Q: What does r²SCAN give for ZnBaTe₂O₇ [#40]?
A: The density-of-states mass of conduction electrons is 3.0 m0, the 300 K effective density of conduction-band states NC is 1.3e+20 per cm³, the energy difference between the first and second conduction bands is 0.69 eV, the hole effective mass is 1.6 m0, the DOS effective mass m*_DOS (holes) is 3.7 m0 and the valence-band effective DOS at room temperature is 1.8e+20 per cm³.

Q: What does r²SCAN give for RhLi₂Si₂ [#166]?
A: The main component Vzz of the EFG tensor at Li is -0.08 ×10²¹ V/m², the lithium electric field gradient (EFG) asymmetry parameter is 0.00, the size of the Li NMR quadrupolar coupling CQ is 0.079 MHz, the Li NQR frequency ν_NQR (highest line) is 0.040 MHz, the main component Vzz of the EFG tensor at Rh is 2.30 ×10²¹ V/m² and the rhodium electric field gradient (EFG) asymmetry parameter is 0.00.

Task: estimate the r2SCAN+rVV10 with HSE06 band edges result for the hafnium oxide (100) (Pca2₁)/orthorhombic disilicon dinitride oxide (110) heterojunction.
Answer: band offset VBM(HfO₂) − VBM(Si₂N₂O) -1.52 eV and band offset CBM(HfO₂) − CBM(Si₂N₂O) -2.13 eV

Task: estimate the BEEF-vdW result for Pd₂NbCd [#123].
Answer: K0 131 GPa

Task: estimate the r²SCAN result for PdSi6 [P21/m].
Answer: ρ_calc 3.45 g cm⁻³, energy above the convex hull of competing phases 53 meV atom⁻¹, E_coh per atom 4.68 eV per atom and DOS at the Fermi level 0.09 per eV per atom

Task: estimate the PET-OMat-S (machine-learned potential) result for CoNiB2 [Pmn21].
Answer: min. optical phonon freq. at Γ (imag. as negative) 186.4 cm-1

Task: estimate the MACE-MPA-0 (machine-learned potential) result for KAlO2 [Pna21] (on the lattice of AgAlO2).
Answer: min. optical phonon freq. at Γ (imag. as negative) -82.70 cm-1

Q: What does r2SCAN+rVV10 with HSE06 band edges give for Mg on Li's site in NaLi2CuBr4 [I-42m]?
A: The 0–0 transition energy for hole capture starting from charge state 0 is 3.12 eV, the Franck–Condon shift for hole capture at charge 0 is 1.79 eV, the mean phonon energy of the q → q + 1 hole-capture transition with q = 0 is 18 meV, the Huang–Rhys factor S (lower bound, hole capture, q = 0) is 99.9, the classical barrier for nonradiative hole capture in charge state 0 is 0.25 eV and the emission peak energy for radiative hole capture in charge state 0 is 1.33 eV.

Q: What does r2SCAN+rVV10 shifted to the HSE06 gap give for RbHgSbSe3 [P21/c]?
A: The long-wavelength refractive index is 2.67, the electronic dielectric constant is 7.14, the refractive index at a wavelength of 589 nm is 3.04, the long-wavelength birefringence is 0.302, the Δn(589 nm) is 0.451 and the absorption threshold for vertical transitions at α = 1 μm⁻¹ is 2.32 eV.

Task: estimate the r2SCAN+D3(BJ) result for InBiSb₂Te₆ [#160].
Answer: min. optical phonon freq. at Γ (imag. as negative) 15.99 cm-1

Task: estimate the EAM (force field) result for PdTa₂ [#129].
Answer: min. optical phonon freq. at Γ (imag. as negative) 71.92 cm-1

Task: estimate the r2SCAN+rVV10 result for Cs2Bi2NpS6 [C2/m].
Answer: average electron effective mass 24.00 m0

Task: estimate the r2SCAN with spin–orbit coupling result for Mo₃CsS₃ [#176] (remark: The undoped crystal's own electrons and holes change the coefficient by 10 μV/K or more up to 10²⁰ per cm³ at 300 K, up to 10²⁰ at 600 K and up to 10²⁰ at 900 K, and the second set's often at heavier doping and lower temperature too. Those values, of which some even have their sign reversed, hang on the gap, and on giving electrons and holes the same relaxation time. r2SCAN usually makes a gap too narrow. HSE06 gives these bands a gap of 0.02 eV).
Answer: a-axis electrical conductivity per relaxation time σ/τ of the undoped material at room temperature 0.0054 ×10¹⁸ per Ω m s, a-axis electrical conductivity per relaxation time σ/τ of the undoped material at 600 K 0.012 ×10¹⁸ per Ω m s, a-axis electrical conductivity per relaxation time σ/τ of the undoped material at 900 K 0.020 ×10¹⁸ per Ω m s, intrinsic c-axis conductivity normalised by the relaxation time τ at room temperature 170 ×10¹⁸ per Ω m s, intrinsic c-axis conductivity normalised by the relaxation time τ at 600 K 210 ×10¹⁸ per Ω m s and intrinsic c-axis conductivity normalised by the relaxation time τ at 900 K 210 ×10¹⁸ per Ω m s

Q: What does r²SCAN give for Ga₄Rh₄Ba₃ [#217]?
A: The first-neighbor distance r(Rh–Ga) is 2.50 angstrom and the first-neighbor distance r(Ba–Ga) is 3.24 angstrom.

Q: What does r²SCAN give for Li₂BiCO₇P [#4]?
A: The 3p orbital population per P atom (occupied states) is 1.1, the VBM-referenced center of mass of the occupied P 3p partial DOS is -5.20 eV, the 2p orbital population per O atom (occupied states) is 5.0 and the VBM-referenced center of mass of the occupied O 2p partial DOS is -2.98 eV.

Q: What does r²SCAN give for PaRa₂F₁₁ [#72]?
A: The volume per atom is 20.2 Å³ per atom.

Task: estimate the r²SCAN result for NaY2TaO6 [R3].
Answer: first-neighbor distance r(Ta–O) 1.96 angstrom, first-neighbor distance r(Y–O) 2.18 angstrom and first-neighbor distance r(Na–O) 2.29 angstrom

Q: What does r²SCAN give for Al₃La₄O₁₀ [#139]?
A: The ρ_calc is 6.68 g cm⁻³, the energy above the convex hull of competing phases is 45 meV atom⁻¹, the E_coh per atom is 6.75 eV per atom and the DOS at the Fermi level is 0.14 per eV per atom.

Q: What does r2SCAN+rVV10 give for SrBaNI [#166]?
A: The rms displacement of Ba along c at 298 K is 0.097 angstrom, the root mean square atomic displacement (Ba, ⊥ c, 298 K) is 0.105 angstrom, the rms displacement of Sr along c at 298 K is 0.097 angstrom, the root mean square atomic displacement (Sr, ⊥ c, 298 K) is 0.102 angstrom, the rms displacement of N along c at 298 K is 0.119 angstrom and the root mean square atomic displacement (N, ⊥ c, 298 K) is 0.114 angstrom.

Q: What does HSE give for Fe-langasite Fe₃Sr₃SbSi₂O₁₄?
A: The largest magnitude of the magnetisation integrated over one Fe-centred atomic sphere is 3.87 μB and the largest magnitude of the magnetisation integrated over one O-centred atomic sphere is 0.16 μB.
In experiments on it, the ordered moment is 4.31 μB (for Fe, 1.8 K, neutron powder diffraction).

Task: estimate the r2SCAN with HSE06 band edges result for Al on Be's site in BeSiAsP [I212121] (in the growth that favours it most).
Answer: E_form at the VBM (q = +1) -0.40 eV and E_form at the VBM (q = 0) 1.08 eV

Q: What does HSE06 with spin–orbit coupling give for negative charge carriers (e⁻) in Sb₂SeS₂ [#12]?
A: The S (600 K, doping 1e+18 cm⁻³) is -575 uV/K, the S (600 K, doping 1e+19 cm⁻³) is -378 uV/K, the S (600 K, doping 1e+20 cm⁻³) is -189 uV/K and the S (600 K, doping 1e+21 cm⁻³) is -37 uV/K.

Task: estimate the r²SCAN result for double hexagonal close-packed Ce [P63/mmc].
Answer: Im ε_inter at ħω = 0.5 eV 185, Im ε_inter at ħω = 0.75 eV 124, Im ε_inter at ħω = 1 eV 80, Im ε_inter at ħω = 1.25 eV 56, Im ε_inter at ħω = 1.5 eV 50 and Im ε_inter at ħω = 2 eV 47

Task: estimate the r²SCAN result for ScMo [P4/nmm].
Answer: 3d orbital population per Sc atom (occupied states) 1.8, centre of gravity of the occupied Sc 3d states with respect to the Fermi energy -1.31 eV, 4d orbital population per Mo atom (occupied states) 5.4 and centre of gravity of the occupied Mo 4d states with respect to the Fermi energy -2.04 eV

Q: What does r2SCAN+rVV10 give for Fm-3m ZrN(100) on Cmce Bi2TeO6(010) (remark: this method failed a lab check: work of separation)?
A: The work per unit area to separate the interface into two free surfaces is 3.06 J/m².

Task: estimate the r2SCAN+rVV10 result for a film of cubic palladium(100) on cubic calcium fluoride (111).
Answer: smallest cross-interface atomic separation 2.35 angstrom and interfacial dipole shift 0.83 eV

Task: estimate the r2SCAN+U result for TlCoF3 [Pm-3m].
Answer: root-mean-square displacement of Tl along one axis at 298 K 0.117 angstrom, root-mean-square displacement of Co along one axis at 298 K 0.078 angstrom and root-mean-square displacement of F along one axis at 298 K 0.115 angstrom

Task: estimate the HSE result for CeTlLi₂Br₆ [#146].
Answer: calculated lowest direct bandgap 4.38 eV

Q: What does r²SCAN give for Sc₃SeS₃ [#214]?
A: The bare conduction-electron plasma energy Ep is 2.61 eV, the ħω of the lowest plasmon is 1.15 eV, the width of the transparent region above the plasmon frequency is 0.62 eV, the solar absorptivity of the opaque material is 71 %, the daylight transmittance of a 10 nm film is 80 % and the average imaginary part of the interband relative permittivity (800–2500 nm) is 1.6.

Q: What does r2SCAN+rVV10 shifted to the HSE06 gap give for Mo₂WTe₂Se₄ [#156]?
A: The calculated absorption threshold measured from the band-gap energy is 0.65 eV, the absorption threshold for vertical transitions at α = 10 μm⁻¹ is 1.69 eV, the α_dir(589 nm) is 17 per μm and the ideal PCE at 0.5 μm absorber thickness (direct transitions only) is 14.6 %.

Q: What does r²SCAN give for Hf₈C₃N₂ [#12]?
A: The volume per atom is 14.8 Å³ per atom.

Q: What does r2SCAN+rVV10 give for the (100) surface of Pd3Se4 [Fd-3m]?
A: The surface energy is 0.76 J/m².